Computed values

CsK2CrO4 (#121) was studied in r2SCAN with spin–orbit coupling, where its orbital moment μ_L of Cr for spins parallel to the c axis equals -0.002 μB and its m_orb(Cr) for M ∥ a equals -0.019 μB.
Within r2SCAN+rVV10, wurtzite MgO (P63mc) is found to have a volume of 11.7 Å^3/atom. When MgO (Fm-3m) is measured, the volume is 9.33 Å³/atom (diffraction).